Calculated properties

DFT-HSE06 predicts that the Cl(O)–Be(Ga) center in monoclinic gallium oxide has an association energy for (Be(Ga)–Cl(O)) (q = +2) from Be(Ga) (q = +1) + Cl(O) (q = +1) (energy cost of separating the pair) of 0.56 eV, an association energy for (Be(Ga)–Cl(O)) (q = +1) from Be(Ga) (q = 0) + Cl(O) (q = +1) (energy cost of separating the pair) of 0.78 eV and an association energy for (Be(Ga)–Cl(O)) (q = 0) from Be(Ga) (q = -1) + Cl(O) (q = +1) (energy cost of separating the pair) of 1.41 eV.
DFT-r2SCAN gives ZnCrPa2O8 (C2/m) a net magnetization of 0.00 μB per atom.
DFT-r2SCAN gives Y2RuIrAl (Imm2) a cell volume per atom of 20.1 Å3/atom.
TM gives Mg2ZnCu2O5 (Imm2) (remark: doubtful: the cell isn't fully relaxed) a net magnetization of 0.20 μB per atom.
Measurements on undoped AgInTe2 (I-42d) find a band gap of 0.95 eV (photoconductivity). DFT-HSE06 gives P substituting for In in AgInTe2 (I-42d) (1 in 8) a calculated maximum bandgap in the neighbourhood of the Fermi energy of 0.761 eV and a calculated E_gap (HOMO-LUMO) of 0.761 eV.
DFT-r2SCAN gives Ti6MoCo (I4/mmm) a partial DOS of Ti 3d states at EF per eV and Ti atom of 0.93, a partial DOS of Mo 4d states at EF per eV and Mo atom of 0.55 and a partial DOS of Co 3d states at EF per eV and Co atom of 0.56.
r2SCAN+U gives CaMn2AsO4 (C2) a theoretical density of 4.43 g/cc.
HSE06 + SOC gives holes in ZnIn2TeS3 (P1) a Seebeck coefficient (1e+18 cm⁻³ doping, 600 K) of 594 uV/K, a Seebeck coefficient (1e+19 cm⁻³ doping, 600 K) of 398 uV/K, a Seebeck coefficient (1e+20 cm⁻³ doping, 600 K) of 220 uV/K and a Seebeck coefficient (1e+21 cm⁻³ doping, 600 K) of 95 uV/K.
Experimentally, unstrained InSe (phase not stated) has a band gap of 1.2 eV (approximate). DFT-HSE06 gives InSe (Pm-3m) (on the lattice of InTe) a calculated band gap of 0.00 eV.
r2SCAN+U+rVV10 predicts that TlCu2SnCl8 (P-1) has a cell volume per atom of 25.4 Å3/atom.
DFT-PBEsol gives neutral v(As) (site 1 of 2) in La4BiAs2Se (P2/m) (32-atom cell, μi = μi(pure element)) an energy of formation of 3.87 eV.
DFT-r2SCAN gives Hf2Ru3N5 (I4/mmm) (keeping the Hf2Ti3N5 lattice) a net magnetization of 0.21 μB per atom.
r2SCAN + SOC gives monoclinic iron phosphate a magnetocrystalline anisotropy coefficient of 0.10 MJ/m³ and a magnetic anisotropy energy (MAE) of 0.052 meV per magnetic atom.
LAK predicts that ordered HfTe0.5Se0.5 (Pmc21) has a DOS near EF (about ±0.4 eV) of 0.308 states/eV per atom.
r2SCAN+rVV10 predicts that CsCdH (Cmcm) has a cell volume per atom of 28.7 Å3/atom.
DFT-HSE06 predicts that the (01-12) surface plane of Ba4PtO6 (R-3c) (half a plane of Ba termination above O, from the bulk band edges) (remark: The ionisation energy lies outside the usual range, so it may be wrong) has an E_vac − E_VBM of 2.08 eV.
r2SCAN+rVV10 gives PdSe6Br2 (P-1) an energy above the ground-state hull of 4 meV atom⁻¹, a cohesive energy Ec of 2.79 eV atom⁻¹ and a theoretical density of 5.11 g/cc.
DFT-r2SCAN gives Al4(PO4)3(OH)3 (C2/c) an O 2p electron count per atom (filled states) of 5.1 and a centre of gravity of the occupied O 2p states with respect to the top of the valence band of -3.11 eV.
DFT-HSE06 gives Cs2LiIrH6 (P-3m1) a calculated band gap of 4.45 eV.
DFT-r2SCAN predicts that Al on Si's site in amorphous SiO2 (mean over sites) (remark: the same calculation in HSE06 failed its lab check; a learned potential made the glass) has a trap level Et − Ev (−/0) of 1.15 eV.
DFT-r2SCAN predicts that Zr4FeCoAs2 (Pm) has a minimum Co–As interatomic distance of 2.44 angstrom, a minimum Fe–As interatomic distance of 2.46 angstrom, a minimum Zr–Co interatomic distance of 2.64 angstrom and a minimum Zr–Fe interatomic distance of 2.67 angstrom.
DFT-PBEsol predicts that Mn2Fe2PdPt (P2/m) (keeping the Mn2Fe2PdNi lattice) (remark: doubtful) has a min. optical phonon freq. at Γ (imag. as negative) of 108.7 1/cm.
r2SCAN+U gives Rb2ZnCo3F12 (P-1) an opposite-spin valence band edge below the VBM of 0.55 eV and an energy of the other spin channel's band edge above the conduction band minimum of 0.01 eV.
r2SCAN with HSE06 band edges predicts that Ge vacancy in Sn7GeO16 (Immm) (in the growth that favours it most) has a defect formation energy ΔHD,q (q = +4, EF = EV) of 6.05 eV, a defect formation energy ΔHD,q (q = +3, EF = EV) of 6.22 eV, a defect formation energy ΔHD,q (q = +1, EF = EV) of 7.42 eV, a defect formation energy ΔHD,q (q = 0, EF = EV) of 8.67 eV, a defect formation energy ΔHD,q (q = -1, EF = EV) of 10.77 eV and a defect formation energy ΔHD,q (q = -3, EF = EV) of 14.54 eV.